Simulation summary

Ca2Fe2O5 (Pnma) | r2SCAN+U and HSE06 | low-frequency dielectric constant 16.5
Sr2Ga2Si2PN5 (P1), cell parameters taken from Sr2Al2Si2PN5 | PBEsol | low-frequency dielectric constant 14.1
scandium sulfide Sc2S3 (R-3), at 0.5 gigapascals | r2SCAN+D3(BJ) | low-frequency dielectric constant 18.1
indium fluoride InF3 (Pm-3m) | r2SCAN | low-frequency dielectric constant 5.4
barium selenide BaSe2 (C2/c) | r2SCAN and r2SCAN+rVV10 | low-frequency dielectric constant 10.8
sodium titanium oxide Na2TiO3 (Imm2) | PBEsol | low-frequency dielectric constant 13.1
Ba2LaNbO6 (C2/m) | PBEsol | low-frequency dielectric constant 49.5 [expt.: static permittivity = 45 (Hakki-Coleman resonator)]
SrTiTeO6 (P312) | r2SCAN | low-frequency dielectric constant 12.6
Zn4TeSSe2 (Pm) | PBEsol (remark: doubtful) | low-frequency dielectric constant 10.4
sodium yttrium oxide NaYO2 (C2/c) | r2SCAN | low-frequency dielectric constant 15.0
M'-type YTaO4, -0.5% (010) biaxial strain | r2SCAN | low-frequency dielectric constant 15.6
CsMg4PAs2 (P4/mmm) | PBEsol (remark: doubtful) | low-frequency dielectric constant 14.1
Na2CuPS4 (I-4) | PBEsol | low-frequency dielectric constant 13.8
magnesioferrite (MgFe2O4) | r2SCAN+U and HSE06 | low-frequency dielectric constant 14.3 [expt.: static permittivity = 8.5 (spinel, microwave ferrite material)]
KLa5Ti5O18 (R3) | PBEsol | low-frequency dielectric constant 87.1
strontium zirconium lead oxide Sr4ZrPb3O12 (P-1), -1.6% (010) biaxial strain | PBEsol | low-frequency dielectric constant 22.1
K2HgSiSe4 (I-42m) | PBEsol | low-frequency dielectric constant 10.9
barium hafnium nitride BaHfN2 (P4/nmm) | HSEsol | low-frequency dielectric constant 26.9
thallium oxide Tl2O (R-3m) | r2SCAN and r2SCAN+rVV10 | low-frequency dielectric constant 27.4
potassium mercury tin selenide K2HgSnSe4 (I-42m) | r2SCAN and r2SCAN+rVV10 | low-frequency dielectric constant 10.5
NaClF2 (R-3m) | PBEsol | low-frequency dielectric constant 7.2
PbMgF4 (Cmc21) | PBE0 | low-frequency dielectric constant 31.0
potassium gallium fluoride KGaF3 (P-1) | r2SCAN | low-frequency dielectric constant 5.6
beryllium zinc sulfide BeZn3S4 (I-42m) | r2SCAN | low-frequency dielectric constant 8.3
Cs2Se3 (Cmc21) | r2SCAN and r2SCAN+rVV10 | low-frequency dielectric constant 7.5
scandium indium aluminum nitride Sc2InAl2N5 (R3m) | PBEsol | low-frequency dielectric constant 36.2
Sc2AlGaW2O12 (P-3) | PBEsol | low-frequency dielectric constant 31.1
strontium lanthanum gallium oxide SrLaGa3O7 (Cmm2) | r2SCAN | low-frequency dielectric constant 12.1 [expt.: SrLaGa3O7 (P-421m): static permittivity = 12.85 (single crystal, in the basal plane, 300 K, microwave frequency)]
MgSnF4 (P-1) | r2SCAN | low-frequency dielectric constant 25.5
lanthanum magnesium hafnium oxide La2MgHfO6 (P2_1/c) | r2SCAN | low-frequency dielectric constant 26.6
barium strontium gold phosphide BaSrAuP (F-43m) | r2SCAN and r2SCAN+rVV10 | low-frequency dielectric constant 32.4
barium strontium niobium oxide Ba3SrNb2O9 (P6_3/m) | r2SCAN | low-frequency dielectric constant 19.7